Computed values

Formula; Space group; System; Theory; Remark; Result; expt.
Cu(001) coating on rock salt-type TiN(001); -; -; r2SCAN+rVV10; -; "work of separation 1.83 J/m²; work of adhesion (at most twice the metal's surface energy) 1.83 J/m²; contact angle 95.4 degrees; spacing 2.34 Å"; -
scottyite (BaCu2Si2O7); -; -; r2SCAN+U; -; volume 13.0 Å³ per atom; volume 12.93 Å³/atom (diffraction)
Ac4PdO7; C2/m; -; r2SCAN + spin-orbit coupling; -; "valence spin splitting 0.00 meV; valence spin splitting coefficient α 0.00 eV Å; conduction spin splitting 0.00 meV; conduction spin splitting coefficient α 0.00 eV Å"; -
C10H12FeN6O2PdS4; P-1; -; r2SCAN+rVV10; -; mean Bader charge (S) 0.30 e; -
Sr3GeN3; R-3; -; r2SCAN + spin-orbit coupling; The undoped crystal's own electrons and holes change the coefficient by 10 μV/K or more up to 10¹⁹ per cm³ at 600 K and up to 10²⁰ at 900 K, and the second set's often at heavier doping and lower temperature too. Those values, of which some even have their sign reversed, hang on the gap, and on giving electrons and holes the same relaxation time. r2SCAN usually makes a gap too narrow. HSE06 gives these bands a gap of 0.79 eV; "undoped conductivity over relaxation time (a, 300 K) 0.00059 ×10¹⁸ per Ω m s; undoped conductivity over relaxation time (a, 600 K) 0.10 ×10¹⁸ per Ω m s; undoped conductivity over relaxation time (a, 900 K) 0.68 ×10¹⁸ per Ω m s; undoped conductivity over relaxation time (c, 300 K) 0.00091 ×10¹⁸ per Ω m s; undoped conductivity over relaxation time (c, 600 K) 0.14 ×10¹⁸ per Ω m s; undoped conductivity over relaxation time (c, 900 K) 0.95 ×10¹⁸ per Ω m s"; -
amorphous Zr0.1818Al0.1818O0.6364; -; cerium-for-zirconium substitution (Ce_{Zr}); HSE06; "this method failed its lab check; a learned potential made the glass; the carrier often lies away from the defect"; standard deviation over sites of the transition level above valence band (+1/0) 0.24 eV; -
pyrite-type ZnSe2; Pa-3; electrons; HSE06 + spin-orbit coupling; -; "Seebeck coefficient at 300 K (doping 1e+18 per cm³) -562 μV/K; Seebeck coefficient at 300 K (doping 1e+19 per cm³) -365 μV/K; Seebeck coefficient at 300 K (doping 1e+20 per cm³) -179 μV/K; Seebeck coefficient at 300 K (doping 1e+21 per cm³) -53 μV/K"; -
tetragonal PtS; -; interstitial lithium (Li_{i}), in the growth environment that most promotes this defect; r2SCAN with HSE06 band edges; -; formation energy with Fermi level in mid gap 0.49 eV; -
diamond (C); -; +3% (110) biaxial strain; PBEsol; -; "lowest optical phonon at the zone centre (negative if imaginary) 1194 cm⁻¹; mean electronic relative permittivity 5.991; long-wavelength refractive index (mean over directions) 2.448"; unstrained C (diamond, Fd-3m): electronic permittivity 5.66, refractive index 2.42 (at 514.5 nm)
Cu2PS4; I-42m; -; r²SCAN; without LO-TO splitting; top optical phonon 517 cm⁻¹; -
MgZr2F10; C2/c; -; r²SCAN; -; "nearest neighbours (Mg–F) 1.93 Å; nearest neighbours (Zr–F) 1.99 Å"; -
(100)-oriented Ta4WC5 surface; C2/m; film 18.0 angstroms in thickness; r²SCAN; -; "mean distance to the nearest neighbour 2.140 Å; distance between the film's outermost nuclei 16.90 Å; shortest distance between two atoms 2.012 Å"; -